formula & space group & system & theory & result & measured \\
\hline
β-PbO$_2$ (110) & P4$_2$/mnm, no. 136 & 7.1 Å film & HSE06 & calculated smallest direct gap 1.339 eV & - \\
GaCl$_2$I & C2/m, no. 12 & at 4.5 GPa & HSE06+D3 & calculated smallest direct gap 4.206 eV & - \\
C6H8O4 & P1 & - & HSE06+D3 & calculated smallest direct gap 4.935 eV & - \\
La2Mn2O3Te2 & I4/mmm & -2.4% biaxial strain in the (100) plane & r2SCAN & calculated smallest direct gap 1.303 eV & - \\
C$_2$H$_2$N$_2$S & Pnma, no. 62 & - & LDA & calculated smallest direct gap 2.047 eV & - \\
C$_4$H$_5$N$_3$O$_2$ & P1, no. 1 & +2% uniaxial strain along [010] & HSE06+D3 & calculated smallest direct gap 3.416 eV; hole mass (harmonic mean over directions) 1.728 m_e; energy relative to the unstrained cell 0.119 meV/atom; uniaxial stress, positive in tension 0.466 GPa & - \\
HfSi$_2$GeO$_8$ & Cmm2, no. 35 & - & TPSSh & calculated smallest direct gap 3.955 eV & - \\
LaLuCu$_2$O$_2$Se$_2$ & P4mm, no. 99 & -2.4% uniaxial strain along [100] & HSE06 & calculated smallest direct gap 2.113 eV & - \\
potassium indium chloride KInCl$_4$ & I$\bar{4}$, no. 82 & - & GW (G0W0@HSE06) & calculated smallest direct gap 6.942 eV & - \\
chalcopyrite CuGaTe$_2$ & - & -3% uniaxial strain along [110] & DD-PBE0 & calculated smallest direct gap 0.805 eV & CuGaTe2 (I-42d): band gap = 1.24 eV (300 K, p-type) \\
strontium lead hafnium oxide Sr$_3$PbHf$_2$O$_9$ & P$\bar{3}$m1, no. 164 & - & LDA & calculated smallest direct gap 3.345 eV & - \\
yttrium aluminum nitride Y$_3$AlN$_4$ & R3m, no. 160 & - & MS-PBEl & calculated smallest direct gap 2.453 eV & - \\
Sb2O3 & P21/m & - & MN12-SX & calculated smallest direct gap 3.996 eV & Sb2O3 (Pccn): optical gap = 3.32 eV (taking the transition as direct, at an unstated temperature, by diffuse reflectance, on a powder) \\
Y2C3N6 & C2/m & - & HSE06 & calculated smallest direct gap 3.779 eV & - \\
orthorhombic CdTiO$_3$ & Pnma, no. 62 & +0.8% uniaxial strain along [001] & HSE06 & calculated smallest direct gap 3.685 eV; median energy of the optical transitions 6.899 eV & unstrained CdTiO3 (Pnma): band gap = 2.8 eV (powder, diffuse reflectance) \\
ordered GeSe$_{0.5}$Te$_{0.5}$ & - & ultrathin sheet & PBEsol & calculated smallest direct gap 0.709 eV & - \\